Simulation summary

| formula | space group | functional | remark | result | measured |
|---|---|---|---|---|---|
| K2UBrCl6 | P1 | hybrid DFT (HSE06) | - | maximum absolute local magnetic moment on U (atomic-sphere integration) 1.06 Bohr magnetons | - |
| Pm2Br5 | P21/m | hybrid DFT (HSE06) | 4f moments left out | maximum absolute local magnetic moment on Pm (atomic-sphere integration) 0.17 Bohr magnetons | - |
| CsAgYBr₆ | C2, monoclinic | hybrid DFT (HSE06) | - | maximum absolute local magnetic moment on Ag (atomic-sphere integration) 0.33 Bohr magnetons; maximum absolute local magnetic moment on Br (atomic-sphere integration) 0.14 Bohr magnetons | - |
| Ra₂Cu(PO₄)₂ | C2/m, monoclinic | hybrid DFT (HSE06) | - | maximum absolute local magnetic moment on Cu (atomic-sphere integration) 0.76 Bohr magnetons | - |
| Co(O2)F4 | P-1 | hybrid DFT (HSE06) | - | maximum absolute local magnetic moment on Co (atomic-sphere integration) 2.95 Bohr magnetons; maximum absolute local magnetic moment on O (atomic-sphere integration) 0.37 Bohr magnetons | - |
| Ti₃VSb₂(PO₄)₆ | R3, rhombohedral | hybrid DFT (HSE06) | - | maximum absolute local magnetic moment on V (atomic-sphere integration) 2.28 Bohr magnetons; maximum absolute local magnetic moment on Ti (atomic-sphere integration) 0.69 Bohr magnetons | - |
| Zn₂MnNpO₆ | R-3, rhombohedral | hybrid DFT (HSE06) | - | maximum absolute local magnetic moment on Mn (atomic-sphere integration) 4.14 Bohr magnetons; maximum absolute local magnetic moment on Np (atomic-sphere integration) 1.32 Bohr magnetons | - |
| Li₂HgMnCl₆ | R3, rhombohedral | hybrid DFT (HSE06) | - | maximum absolute local magnetic moment on Mn (atomic-sphere integration) 4.48 Bohr magnetons | - |
| cobalt(III) phosphate | Pna2₁, orthorhombic | hybrid DFT (HSE06) | - | maximum absolute local magnetic moment on Co (atomic-sphere integration) 2.98 Bohr magnetons; maximum absolute local magnetic moment on O (atomic-sphere integration) 0.13 Bohr magnetons | CoPO4 (Pnma): ordered moment = 3.1 μB (for Co, neutron powder diffraction) |
| Rb₃Na₂IrO₆ | C2/m, monoclinic | hybrid DFT (HSE06) | - | maximum absolute local magnetic moment on Ir (atomic-sphere integration) 0.81 Bohr magnetons; maximum absolute local magnetic moment on O (atomic-sphere integration) 0.25 Bohr magnetons | - |
| CeB₂O₄Cl | P-1, triclinic | hybrid DFT (HSE06) | - | maximum absolute local magnetic moment on Ce (atomic-sphere integration) 0.94 Bohr magnetons | - |
| Cu6ScO8Cl | Fm-3m | hybrid DFT (HSE06) | - | maximum absolute local magnetic moment on Cu (atomic-sphere integration) 0.72 Bohr magnetons | - |
| Ba3Lu2O7 | I4/mmm | hybrid DFT (HSE06) | - | maximum absolute local magnetic moment on O (atomic-sphere integration) 0.38 Bohr magnetons | - |
| Cs2NaYbI6 | Fm-3m | hybrid DFT (HSE06) | - | maximum absolute local magnetic moment on Yb (atomic-sphere integration) 0.96 Bohr magnetons | - |
| EuCrAmZrO₆ | F-43m, cubic | hybrid DFT (HSE06) | - | maximum absolute local magnetic moment on Eu (atomic-sphere integration) 6.77 Bohr magnetons; maximum absolute local magnetic moment on Am (atomic-sphere integration) 5.96 Bohr magnetons; maximum absolute local magnetic moment on Cr (atomic-sphere integration) 2.36 Bohr magnetons | - |
| Sr₃Ti₂VO₈ | P-3m1, trigonal | hybrid DFT (HSE06) | - | maximum absolute local magnetic moment on V (atomic-sphere integration) 2.12 Bohr magnetons | - |
| CuMg14VO16 | Pmmm | hybrid DFT (HSE06) | - | maximum absolute local magnetic moment on V (atomic-sphere integration) 1.80 Bohr magnetons; maximum absolute local magnetic moment on Cu (atomic-sphere integration) 0.32 Bohr magnetons | - |
| YFeCoSi2 | I-4m2 | hybrid DFT (HSE06) | - | maximum absolute local magnetic moment on Fe (atomic-sphere integration) 2.02 Bohr magnetons; maximum absolute local magnetic moment on Co (atomic-sphere integration) 1.44 Bohr magnetons | - |
| Ca₃Ce₂PaP₆ | C2/m, monoclinic | hybrid DFT (HSE06) | - | maximum absolute local magnetic moment on Ce (atomic-sphere integration) 0.78 Bohr magnetons | - |
| Fe₂InCl₈ | Cm, monoclinic | hybrid DFT (HSE06) | - | maximum absolute local magnetic moment on Fe (atomic-sphere integration) 3.89 Bohr magnetons; maximum absolute local magnetic moment on Cl (atomic-sphere integration) 0.22 Bohr magnetons | - |
| CuWO₃F₂ | P2₁/m, monoclinic | hybrid DFT (HSE06) | - | maximum absolute local magnetic moment on Cu (atomic-sphere integration) 0.80 Bohr magnetons | - |
| NaLi₂UCl₆ | R3, rhombohedral | hybrid DFT (HSE06) | - | maximum absolute local magnetic moment on U (atomic-sphere integration) 2.72 Bohr magnetons | - |
| TlFeAlF₆ | C2, monoclinic | hybrid DFT (HSE06) | - | maximum absolute local magnetic moment on Fe (atomic-sphere integration) 3.51 Bohr magnetons | - |
| ScU₃O₁₀ | P-1, triclinic | hybrid DFT (HSE06) | - | maximum absolute local magnetic moment on U (atomic-sphere integration) 0.85 Bohr magnetons | - |
| bismuth manganite | Pnma, orthorhombic | hybrid DFT (HSE06) | - | maximum absolute local magnetic moment on Mn (atomic-sphere integration) 3.38 Bohr magnetons | BiMnO3 (monoclinic perovskite, C2): ordered moment = 3.2 μB (for Mn, 20 K, neutron powder diffraction) |
| CsCo(SO₄)₂ | P-1, triclinic | hybrid DFT (HSE06) | - | maximum absolute local magnetic moment on Co (atomic-sphere integration) 3.14 Bohr magnetons; maximum absolute local magnetic moment on O (atomic-sphere integration) 0.10 Bohr magnetons | - |
| Tl2PdF5 | P4/mmm | hybrid DFT (HSE06) | - | maximum absolute local magnetic moment on Pd (atomic-sphere integration) 0.56 Bohr magnetons | - |
| RbCrSn2Cl8 | P-1 | hybrid DFT (HSE06) | - | maximum absolute local magnetic moment on Cr (atomic-sphere integration) 2.75 Bohr magnetons | - |
| LiTiF4 | Cmmm | hybrid DFT (HSE06) | - | maximum absolute local magnetic moment on Ti (atomic-sphere integration) 0.69 Bohr magnetons | - |
| LiVF₄ | P2/c, monoclinic | hybrid DFT (HSE06) | - | maximum absolute local magnetic moment on V (atomic-sphere integration) 1.50 Bohr magnetons | - |
| Rb₂CdVCl₆ | Fm-3m, cubic | hybrid DFT (HSE06) | - | maximum absolute local magnetic moment on V (atomic-sphere integration) 2.50 Bohr magnetons | - |
| VAsO2Cl | P21/m | hybrid DFT (HSE06) | - | maximum absolute local magnetic moment on V (atomic-sphere integration) 2.29 Bohr magnetons | - |